First-principles data

VFe2Os (space group F-43m, no. 216) was studied in r2SCAN meta-GGA, where its volume equals 12.8 A^3/atom.
Within r2SCAN meta-GGA, Rb2Sr2W3O12 (space group C2, no. 5) is found to have a volume of 22.9 A^3/atom.
BaMg2As2 (space group I4/mmm, no. 139) was studied in r2SCAN meta-GGA, where its volume equals 25.9 A^3/atom.
B2AsN (space group P-4m2, no. 115) was studied in DFT (PBE), where its volume equals 9.7 A^3/atom.
Within r²SCAN+D3(BJ)-ATM, WSTe (space group R3m, no. 160) is found to have a volume of 21.6 A^3/atom.
Within r2SCAN meta-GGA, rutile GeO2 (space group P42/mnm) is found to have a volume of 9.3 A^3/atom. Measurements on GeO2 (P42/mnm) find a volume of 9.20 Å³/atom (diffraction).
NaAg(IO3)2 (space group R3, no. 146) was studied in r²SCANh, where its volume equals 15.9 A^3/atom.
Within r²SCAN+rVV10, NaCu2NbS4 (space group P-42m, no. 111) is found to have a volume of 23.7 A^3/atom. Experiment gives NaCu2NbS4 (Ama2) a volume of 23.76 Å³/atom (293 K, diffraction).
2H-NbS2 (space group P63/mmc) was studied in r²SCAN+D4, where its volume equals 19.8 A^3/atom.
Within DFT (PBEsol), Heusler ZrCu2Al is found to have a volume of 14.7 A^3/atom.
rock-salt CaS (space group Fm-3m, no. 225) was studied in DFT-LDA, where its volume equals 21.9 A^3/atom. Measurements on CaS (Fm-3m) find a volume of 23.03 Å³/atom (diffraction).
Within r2SCAN meta-GGA, Li2NiO3 (space group C2/m, no. 12) is found to have a volume of 7.9 A^3/atom.
CoIBr (space group P3m1, no. 156) was studied in r²SCAN+U+rVV10, where its volume equals 28.0 A^3/atom.
Within r2SCAN meta-GGA, CsPd2Sb2 (space group C2/m, no. 12) is found to have a volume of 30.7 A^3/atom.
SrLaAuPb (space group F-43m, no. 216) was studied in r²SCAN+rVV10, where its volume equals 29.8 A^3/atom.
Within r²SCAN+rVV10, Ag6V2F9 (space group P3, no. 143) is found to have a volume of 13.6 A^3/atom.
NaTlTe2 (space group P6_3/mmc, no. 194) was studied in r²SCAN+rVV10, where its volume equals 35.3 A^3/atom.
Within DFT-LDA, K2CaF4 (space group I4/mmm, no. 139) is found to have a volume of 17.1 A^3/atom.
Within r²SCAN+rVV10, KNaLuF5 (space group P-1, no. 2) is found to have a volume of 14.6 A^3/atom.
RbCr5Se8 (space group C2/m, no. 12) was studied in r2SCAN meta-GGA, where its volume equals 22.1 A^3/atom.
Within r2SCAN meta-GGA, LuSn3 (space group Pm-3m, no. 221) is found to have a volume of 25.2 A^3/atom.
Rb2Pt3Se4 (space group Fmmm, no. 69) was studied in r²SCAN+rVV10, where its volume equals 26.7 A^3/atom.
zinc-blende CdS (-1.2% biaxial strain in the (001) plane) was studied in PET-OMAD-S (machine-learned potential), where its volume equals 24.6 A^3/atom. When unstrained CdS (F-43m) is measured, the volume is 24.81 Å³/atom (diffraction).
Within r2SCAN meta-GGA, KFeSeS (space group C2) is found to have a volume of 26.7 A^3/atom.